compound & symmetry & system & theory & remark & result & measured \\
\hline
calcium actinium iodide (CaAcI5) & P2/m & - & r2SCAN+rVV10 & - & total magnetic moment per atom 0.00 μ_B/atom & - \\
marcasite-type osmium ditelluride & - & - & r²SCAN & - & volumetric mass density 10.61 g/cm3; formation energy ΔEcp relative to the most competing phases -146 meV per atom; cohesive energy (E_coh) 4.37 eV/atom & - \\
Cu3I2Br & Imm2 & - & r²SCAN & - & total magnetic moment per atom 0.00 μ_B/atom & - \\
CdCoO2 & Pmc21 & - & PET-OMat-S (machine-learned potential) & - & lowest ω_opt(Γ) (< 0 if imaginary) 53.25 cm^-1 & - \\
ordered W0.5Mo0.5S2 & P-6m2 & - & r2SCAN+D4 & - & E_form -0.96 eV/atom & - \\
titanium indium nitride (TiInN2) & P4/mmm & - & LDA & doubtful: the cell and its end members may not have kept one structure & excess enthalpy over a mechanical mixture of Fm-3m TiN and Fm-3m InN 332.4 meV per atom & - \\
ordered AlP0.5As0.5 & R-3m & - & PET-OMat-S (machine-learned potential) & - & arithmetic mean of the Voigt and Reuss shear moduli 48.26 GPa; aggregate Young's modulus Y (VRH) 124.0 GPa; elastic modulus C11 155.4 GPa; elastic modulus C12 59.81 GPa; elastic modulus C13 69.96 GPa; elastic modulus C33 156.1 GPa & - \\
white tin (tin) & - & - & LDA & - & density of states within about 0.2 eV of the Fermi energy 0.461 states/eV per atom; average vF 13.06 10⁵ m/s; E − E(diamond structure) -18.08 meV per atom & - \\
Ir3Pb7 & Im-3m & - & r²SCAN & - & total magnetic moment per atom 0.00 μ_B/atom & - \\
gallium tantalum fluoride (GaTaF6) & Fm-3m & - & PBE0 & - & volume 23.9 A^3/atom & - \\
Ti-V-Sn compound TiVSn & I4/mmm & - & r²SCAN & - & total magnetic moment per atom 0.00 μ_B/atom & - \\
rocksalt sodium bromide & - & +2% biaxial strain in the (111) plane & GGA-PBEsol & without LO-TO splitting & highest-frequency Γ mode without LO–TO splitting 133 cm^-1 & NaBr (Fm-3m): highest zone-centre phonon = 135 cm⁻¹ (film, far-infrared transmission) \\
CsAgSnF6 & P312 & - & HSE & - & calculated Eg^dir 4.64 eV & - \\
aluminium phosphate & Cc & - & r2SCAN+rVV10 & - & lowest Γ-point optical vibrational wavenumber 27 cm^-1; max. Gamma-point phonon frequency (incl. LO/TO splitting) 1244 cm^-1 & - \\
hexagonal Na3Bi & P63/mmc & - & r2SCAN+rVV10 & - & shear modulus 13 GPa; Young's modulus E 32 GPa & - \\
zinc phosphorus triselenide & C2/m & - & r²SCAN & - & conduction-band effective mass 0.29 mₑ & - \\
yttrium copper silicide (YCu2Si2) & I4/mmm & - & r2SCAN+rVV10 & - & E_form -0.65 eV/atom & - \\
yttrium iron carbide (Y2FeC4) & Ibam & - & GGA-PBE & - & total magnetic moment per atom 0.00 μ_B/atom & - \\
Hf-Re-Pt compound Hf2Re3Pt & P63/mmc & - & r²SCAN & - & total magnetic moment per atom 0.00 μ_B/atom & - \\
L12 ScPt3 & - & +4.5% uniaxial strain along [001], other dimensions held & GGA-PBEsol & without LO-TO splitting & highest-frequency Γ mode without LO–TO splitting 213 cm^-1 & - \\
tungsten molybdenum carbide (WMoC) & R3m & - & GGA-PBEsol & - & cell parameter a 2.959 Å; c lattice constant 14.49 Å; volumetric mass density 13.22 g/cm3; average nearest-neighbor distance 2.109 Å & - \\
Rb2(CO2)2(C2O4) & C2/m & - & HSE & - & ε∞ 1.94; lowest Γ-point optical vibrational wavenumber -45 cm^-1; max. Gamma-point phonon frequency (incl. LO/TO splitting) 2444 cm^-1 & - \\
ZrSSe & C2/m & sheet, 2 layers & r2SCAN+D3(BJ) & - & cleavage energy Ecl 0.35 J/m^2 & - \\
antifluorite lithium telluride & - & - & GGA-PBEsol & without LO-TO splitting & highest-frequency Γ mode without LO–TO splitting 305 cm^-1 & - \\